DFT results

ScAu (space group R-3m) by PET-OMAD-S (machine-learned potential) → volume per atom 18.9 A^3/atom [lab value: ScAu (Pm-3m): volume = 19.14 Å³/atom (diffraction)]
AlBN2 (space group P3m1), ε_biax = -1.2% in the (10-10) plane by DFT-HSE06 → calculated bandgap 5.56 eV